{"compound": "CsTmS2", "space_group": "R-3m, #166", "system": "+2% biaxial strain in the (0001) plane", "method": "PBEsol", "unit-cell parameter a [Å]": 4.104, "c [Å]": 23.32, "ρ_calc [g/cm³]": 5.358, "average nearest-neighbor distance [Å]": 2.919, "shortest Cs nearest-neighbour distance [Å]": 3.449, "largest Cs–ligand distance in the first coordination shell [Å]": 3.449, "experiment": "unstrained CsTmS2 (R-3m): a = 4.022, c = 23.941 Å"}
{"compound": "LaCuZnP2", "space_group": "P3m1, #156", "method": "r2SCAN+SOC", "remark": "The undoped crystal's own electrons and holes change the coefficient by 10 μV/K or more up to 10¹⁸ per cm³ at 300 K, up to 10¹⁹ at 600 K and up to 10²⁰ at 900 K, and the second set's often at heavier doping and lower temperature too. Those values, of which some even have their sign reversed, hang on the gap, and on giving electrons and holes the same relaxation time. r2SCAN usually makes a gap too narrow. HSE06 gives these bands a gap of 0.48 eV", "intrinsic thermopower at 300 K with a scattering rate proportional to the density of states [uV/K]": 64, "intrinsic thermopower at 600 K with a scattering rate proportional to the density of states [uV/K]": 16, "intrinsic thermopower at 900 K with a scattering rate proportional to the density of states [uV/K]": -2}
{"compound": "VPd14Sn", "space_group": "P4/mmm, #123", "method": "r2SCAN", "calculated energy gap including spin-orbit interaction [eV]": 0.00}
{"compound": "Pd5Au6Sn", "space_group": "Immm", "method": "r2SCAN", "N(E_F) with SOC [per eV per atom]": 0.37}
{"compound": "YGaSn", "space_group": "P3m1", "method": "r2SCAN", "d_NN(Ga–Sn) [Å]": 2.69, "d_NN(Y–Ga) [Å]": 2.93}
{"compound": "Sr2YF7", "space_group": "P1, #1", "method": "r2SCAN", "ρ_calc [g/cm³]": 4.71, "E_hull (compound itself excluded from the hull) [meV per atom]": 1, "cohesion energy [eV atom⁻¹]": 5.74}
{"compound": "La3GeS2", "space_group": "P-3m1, #164", "method": "PBEsol", "remark": "without LO-TO splitting", "highest Γ-point phonon frequency [1/cm]": 235}
{"compound": "Ag2RhSiSe5", "space_group": "P21/m, #11", "method": "r2SCAN+rVV10", "enthalpy of formation [eV atom⁻¹]": -0.35}
{"compound": "CaScMg6 (0001)", "space_group": "P-6m2, #187", "system": "outermost layer CaMg3, subsurface ScMg3", "method": "r2SCAN", "WF [eV]": 3.41}
{"compound": "Mg2HgZnSe4", "space_group": "I-42m", "system": "Mg vacancy", "method": "r2SCAN+rVV10 with HSE06 band edges", "unpaired electron number in the q = +2 state": 0.00, "unpaired electron number in the q = 0 state": 0.00, "unpaired electron number in the q = -1 state": 1, "unpaired electron number in the q = -2 state": 0.00}
{"compound": "Rb2KCrOF5", "space_group": "Fmm2, #42", "method": "r2SCAN+U", "site-projected magnetic moment of Cr [μB]": 1.61, "site-projected magnetic moment of O [μB]": -0.13}
{"compound": "Pd6Cu3Ag2", "space_group": "R-3m, #166", "method": "r2SCAN", "stiffness coefficient c11 [GPa]": 252, "stiffness coefficient c12 [GPa]": 116, "stiffness coefficient c13 [GPa]": 112, "stiffness coefficient c33 [GPa]": 265, "stiffness coefficient c44 [GPa]": 46.2, "stiffness coefficient c14 [GPa]": -23.6}
{"compound": "W2TaMo3", "space_group": "P4mm, #99", "method": "r2SCAN", "enthalpy of formation [eV atom⁻¹]": -0.08}
{"compound": "Cr-jarosite KCr3(SO4)2(OH)6", "method": "r2SCAN+U", "avg. on-site spring constant k of K [N/m]": 49, "avg. on-site spring constant k of Cr [N/m]": 400, "avg. on-site spring constant k of H [N/m]": 272, "avg. on-site spring constant k of S [N/m]": 1218, "avg. on-site spring constant k of O [N/m]": 396}
{"compound": "ordered W0.5Mo0.5Rh", "space_group": "I4/mmm, #139", "method": "r2SCAN", "enthalpy of formation [eV atom⁻¹]": -0.17}
{"compound": "Sc3CS2", "space_group": "C2/m, #12", "method": "r2SCAN", "stiffness coefficient c44 [GPa]": 91.4, "stiffness coefficient c55 [GPa]": 93.1, "stiffness coefficient c66 [GPa]": 92.1, "stiffness coefficient c15 [GPa]": -14.1, "stiffness coefficient c25 [GPa]": 15.9, "stiffness coefficient c35 [GPa]": 0.6}